Calculated properties

Task: estimate the DFT (r2SCAN) result for Al2Au6Ag (No. 38).
Answer: elastic stiffness C44 13.5 GPa, elastic stiffness C55 34.5 GPa and elastic stiffness C66 36.3 GPa

Task: estimate the hybrid DFT (HSE06) result for ZnCd2Se3 (No. 156).
Answer: calculated bandgap energy 1.6 eV
As measured, ZnCd2Se3 (alloy, P63mc) has a band gap of 1.99 eV (295 K, photoluminescence).

Task: estimate the DFT (r2SCAN) result for Mo2VS4 (No. 12).
Answer: elastic stiffness C46 12.0 GPa

Q: What does r2SCAN+rVV10 give for rhombohedral Pt3Te4 (0001) grown on tetragonal TeO2 (110)?
A: The shortest nearest-neighbour distance across the interface is 3.49 angstrom and the interfacial dipole energy is -0.02 eV.

Q: What does DFT (r2SCAN) give for SrCoPdGe2 (I-4m2)?
A: The Co 3d orbital occupancy per atom is 7.8, the occupied Co 3d band center relative to the Fermi level is -2.10 eV, the Pd 4d orbital occupancy per atom is 9.3, the occupied Pd 4d band center relative to the Fermi level is -3.76 eV, the Ge 4s orbital occupancy per atom is 1.6 and the occupied Ge 4s band center relative to the Fermi level is -8.79 eV.

Task: estimate the r2SCAN+SOC result for Sn replacing Ga in MAX-phase GaTa2C (on 1 of 8 sublattice sites).
Answer: density of electronic states g(E) within roughly 0.4 eV on either side of the Fermi level 0.357 states/eV per atom

Q: What does GFN1-xTB (tight binding) give for B4P2AsSb (No. 115)?
A: The lowest optical-branch frequency at the BZ center (negative for an imaginary mode) is 103.7 cm-1.

Task: estimate the r2SCAN+rVV10 result for Tl2PbNpCl8 (P2/m).
Answer: atomic volume 31 Å³/atom

Q: What does PET-OMat-S (machine-learned potential) give for SnSi3 (C2/m)?
A: The atomic volume is 24 Å³/atom.

Q: What does DFT (r2SCAN) give for SnTiSe2 (No. 166) (remark: metallic, and in good metals electrons carry most of the heat)?
A: The bulk modulus divided by modulus of rigidity is 2.34, the longitudinal wave speed cL is 3.66 km/s, the speed of sound (transverse waves) is 1.91 km/s, the vm is 2.14 km/s, the T_Debye is 220 K and the minimal lattice thermal conductivity (k_min) is 0.50 W/mK.

Q: What does rVV10 give for TiZr2S5Se (No. 8)?
A: The lowest optical-branch frequency at the BZ center (negative for an imaginary mode) is -28.10 cm-1.

Q: What does DFT (r2SCAN) give for Al3FeSi2 (No. 108)?
A: The Fe 3d orbital occupancy per atom is 7.2, the occupied Fe 3d band center relative to the Fermi level is -2.08 eV, the Al 3p orbital occupancy per atom is 2.1, the occupied Al 3p band center relative to the Fermi level is -4.82 eV, the Si 3p orbital occupancy per atom is 2.8 and the occupied Si 3p band center relative to the Fermi level is -4.27 eV.

Task: estimate the r2SCAN+rVV10 result for BaGeS2 (P21/c) (at 300 K).
Answer: median mean free path of heat carriers 5.6 nm, median speed of heat-carrying phonons 1.5 km/s and median phonon lifetime (heat-carrying modes) 3.8 ps

Q: What does DFT (r2SCAN) give for TiZnGd2O6 (No. 14)?
A: The energy above the convex hull is 18 meV per atom, the E_coh is 6.37 eV atom⁻¹ and the density ρ is 7.47 g/cc.

Q: What does DFT (r2SCAN) give for MoTl2O6 (No. 15)?
A: The atomic volume is 13 Å³/atom.

Task: estimate the DFT (r2SCAN) result for Rh2Zr3Sc2 (No. 12).
Answer: plasma frequency 2.69 eV, root-mean-square Fermi velocity 2.35 ×10⁵ m/s, λ × ρ0 17.5 ×10⁻¹⁶ Ω m², minimum plasma energy ħω_p 2.18 eV, largest principal plasma frequency 3.02 eV and ρ × λ (best axis) 14.7 ×10⁻¹⁶ Ω m²

Q: What does DFT (r2SCAN) give for Tl2Pd (No. 140)?
A: The imaginary part of the interband dielectric function at 3 eV is 11 and the imaginary part of the interband dielectric function at 5 eV is 4.5.

Q: What does r2SCAN0 give for BYF (BaY2F8) (No. 12)?
A: The ΔHf is -4.5 eV atom⁻¹.

Q: What does r2SCAN+U give for MnZnF6 (No. 163)?
A: The VB effective density of states at 300 K is 1.2e+21 per cm³, the separation of the two highest valence bands in the VBM spin channel is 0.00 eV and the energy spacing ΔE between the α- and β-spin valence-band tops is 0.01 eV.

Task: estimate the DFT (r2SCAN) result for Pd8InGa2 (C2/m).
Answer: Ga 4s orbital occupancy per atom 1.1, occupied Ga 4s band center relative to the Fermi level -7.17 eV, Ga 4p orbital occupancy per atom 2.0 and occupied Ga 4p band center relative to the Fermi level -3.95 eV

Q: What does r2SCAN+rVV10 give for rhombohedral RbLuSe2 (0001) grown on cubic BaSnO3 (100)?
A: The ideal work of separation (W_sep) is 0.718 J/m^2, the shortest nearest-neighbour distance across the interface is 2.90 angstrom and the interfacial dipole energy is -2.98 eV.

Q: What does DFT (r2SCAN) give for Sn4AuPd (No. 123)?
A: The Fermi-level density of states g(EF) in the presence of SOC is 0.39 per eV per atom.

Task: estimate the DFT (r2SCAN) result for CuTeF6 (No. 15).
Answer: bulk modulus divided by modulus of rigidity 1.60, longitudinal wave speed cL 3.54 km/s, speed of sound (transverse waves) 2.07 km/s, vm 2.29 km/s, T_Debye 283 K and minimal lattice thermal conductivity (k_min) 0.74 W/mK

Task: estimate the DFT (r2SCAN) result for InZr3N (No. 12).
Answer: electric field gradient Vzz at In -21.3 ×10²¹ V/m², quadrupole asymmetry parameter for indium 0.29, unsigned quadrupole coupling constant (QCC) of In 398 MHz, highest zero-field quadrupole resonance frequency of the In nuclei 65.9 MHz, electric field gradient Vzz at N 0.39 ×10²¹ V/m² and quadrupole asymmetry parameter for nitrogen 0.08